Simulation summary

| crystal | space group | system | method | remark | average volume per atom [Å³ per atom] | observed |
|---|---|---|---|---|---|---|
| Sc₆PtAs₂S₃ | C2/m | - | r²SCAN | - | 19.1 | - |
| Eu₂ZnNiO₆ | P2₁/c | - | r2SCAN+U | - | 11.0 | - |
| monoclinic Gd₂O₃ | C2/m | - | HSE06 | - | 14.5 | Gd2O3 (Ia-3): volume = 15.70 Å³/atom (diffraction) |
| TiV₂Mn₂Co | P3̄m1 | - | r²SCAN | - | 12.2 | - |
| TaCo₃ | I4/mmm | - | r²SCAN | - | 12.1 | TaCo3 (Pm-3m): volume = 12.36 Å³/atom (diffraction) |
| K₂PdSe₂ | Cmc2₁ | - | r²SCAN | - | 28.0 | - |
| LaSc₇In₈Se₁₆ | C2/m | - | r²SCAN | - | 26.4 | - |
| NbRu₅Al₄ | P4/mmm | - | r²SCAN | - | 13.9 | - |
| Pb₀.₆₃₃Rh₀.₃₆₇Se | Fm3̄m | randomly substituted solid solution | r2SCAN+rVV10 | The cell didn't keep the structure that is given, since its atoms moved up to 1.2 Å from their sites and it was strained by 4%, so its values are those of a distorted form | 24.2 | - |
| Y₃Ag₄Al₂ | C2/m | - | PBEsol | - | 21.0 | - |
| ordered Ga₀.₂Al₀.₈N | Immm | +3% uniaxial strain along [010] | PET-OMat-S (machine-learned potential) | - | 8.8 | - |
| Hf₄C₃O | Cmmm | - | r2SCAN+rVV10 | - | 12.2 | - |
| Li₃NbO₄ | I4/mmm | +0.75% biaxial strain in the (110) plane | HSE06 | - | 9.0 | unstrained Li3NbO4 (C2/m): volume = 9.39 Å³/atom (20 K, diffraction) |
| Zr₂NbVC₂N₂ | P2/m | 2 + 2 superlattice | HSE06 | - | 11.0 | - |
| CuCdGe2O6 | C2/c | - | r2SCAN+U | - | 12.8 | - |
| ScHfV2P2 | I4mm | - | r²SCAN | - | 15.1 | - |
| Ti₂InN | R3m | -4.5% biaxial strain in the (11-20) plane | r²SCAN | - | 13.6 | - |
| TiMnH₄ | P4/mmm | - | r²SCAN | - | 6.9 | - |
| Pb₂CdSnCl₈ | P2/m | - | r2SCAN+rVV10 | - | 29.3 | - |
| CoPd₂ | Immm | - | r²SCAN | - | 13.9 | - |
| Y₈ZnC₄ | C2/m | - | r²SCAN | - | 21.9 | - |
| MnRh₃Sb₄ | Pm | - | r2SCAN+rVV10 | - | 19.9 | - |
| Pr3Rh2Sn2 | Pbcm | - | r²SCAN | - | 25.1 | - |
| Y₂Rh₁₂As₇ | P3̄ | - | r²SCAN | - | 15.7 | - |